First-principles data

Q: What does r2SCAN + SOC give for CB electrons in In1 La1 O1 Se2 in P4/nmm (remark: The undoped crystal's own electrons and holes change the coefficient by 10 μV/K or more up to 10¹⁸ per cm³ at 900 K, and the second set's often at heavier doping and lower temperature too. Those values hang on the gap, and on giving electrons and holes the same relaxation time. r2SCAN usually makes a gap too narrow. HSE06 gives these bands a gap of 1.59 eV)?
A: The thermoelectric power (TEP) at room temperature with doping of 1e+18 per cubic centimetre is -514 uV/K, the thermoelectric power (TEP) at room temperature with doping of 1e+19 per cubic centimetre is -316 uV/K, the thermoelectric power (TEP) at room temperature with doping of 1e+20 per cubic centimetre is -127 uV/K and the thermoelectric power (TEP) at room temperature with doping of 1e+21 per cubic centimetre is -56 uV/K.

Q: What does DFT (PBEsol) give for Mg₃Sc₄Rh intermetallic in P4/mmm?
A: The lowest ω_opt(Γ) (< 0 if imaginary) is 63.12 cm⁻¹.

Q: What does r2SCAN meta-GGA give for Hf₂ZrRu intermetallic in P4/mmm?
A: The ε_2^inter(3 eV) is 16 and the ε_2^inter(5 eV) is 12.

Q: What does r2SCAN+U+rVV10 give for Rb₃Mn₂Br₇ (rubidium manganese bromide) in I4/mmm?
A: The maximum local spin magnetic moment μ_spin within a sphere is 4.50 μB.

Q: What does r2SCAN with hybrid band edges give for Ti₀.₁Zr₀.₉O₂/4H-SiC (remark: a learned potential made the glass)?
A: The valence band discontinuity (barrier for holes) is 2.034 eV.

Task: estimate the PBEsol + SOC result for L12 hafnium trialuminide.
Answer: EPC constant λ 0.36, share of the total EPC constant due to the three lowest-frequency phonon branches 46 %, T_c 0.16 K, anisotropic T_c 0.19 K, McMillan superconducting critical temperature 0.19 K and Tc (Allen-Dynes) 0.19 K

As measured, ScSi (Cmcm) has a = 3.988, b = 9.882, c = 3.659 Å (powder, experimental cell quoted from ICSD 42946, on the paper's own axes).
Task: estimate the BLYP result for CrB-type scandium monosilicide.
Answer: unit-cell parameter a 4.053 Å, lattice parameter b 10.002 Å and lattice constant c 3.712 Å

Task: estimate the r2SCAN meta-GGA result for Ba₄SrAu₂O₈ (barium strontium gold oxide) in I4/mmm.
Answer: static k value 22.2

Task: estimate the r2SCAN+rVV10 result for KGd₂CuSe₄ (potassium gadolinium copper selenide) in Cmcm.
Answer: rms displacement of K along the a axis at 298 K 0.115 Å, rms displacement of K along the b axis at 298 K 0.120 Å, r.m.s. amplitude of thermal vibration of K along the c-axis at T = 298 K 0.170 Å, rms displacement of Gd along the a axis at 298 K 0.083 Å, rms displacement of Gd along the b axis at 298 K 0.095 Å and r.m.s. amplitude of thermal vibration of Gd along the c-axis at T = 298 K 0.094 Å

Task: estimate the r2SCAN meta-GGA result for MgGa₂Al intermetallic in Pnma.
Answer: electronic density of states at the Fermi level N(E_F) 0.30 per eV per atom

In the lab, GaAs (cubic, F-43m) shows a bulk modulus of 75 GPa.
Q: What does r2SCAN meta-GGA give for 2H-gallium arsenide?
A: The bulk modulus B is 72 GPa.

Task: estimate the HSE06 hybrid DFT result for Au2 S3 Se1 Sn1 Zn1 in P1.
Answer: calculated band-gap energy 2.10 eV

Q: What does r2SCAN meta-GGA give for WRh₅ intermetallic in Cmmm?
A: The real part of the dielectric function at 633 nm is -15 and the imaginary relative permittivity (2nk) at 633 nm is 47.

Q: What does r2SCAN+rVV10 give for Mo3 S2 Se4 in P3m1?
A: The electron effective mass is 0.62 m0.

Q: What does r2SCAN+rVV10 give for LaCuI (lanthanum copper iodide) in P3̄m1?
A: The volumetric mass density is 5.98 g/cm3, the energy relative to competing phases is 33 meV per atom, the cohesive energy of the solid is 4.17 eV atom⁻¹ and the N(E_F) is 0.54 per eV per atom.

Q: What does r2SCAN meta-GGA give for X1-gadolinium oxyorthosilicate (at 600 kelvin)?
A: The cubic anharmonic force as a percentage of the harmonic force at classical thermal displacements is 19, the percent of heat-carrying phonon scattering due to four-phonon processes is 28 and the tunnelling contribution as a percentage of thermal conductivity is 56.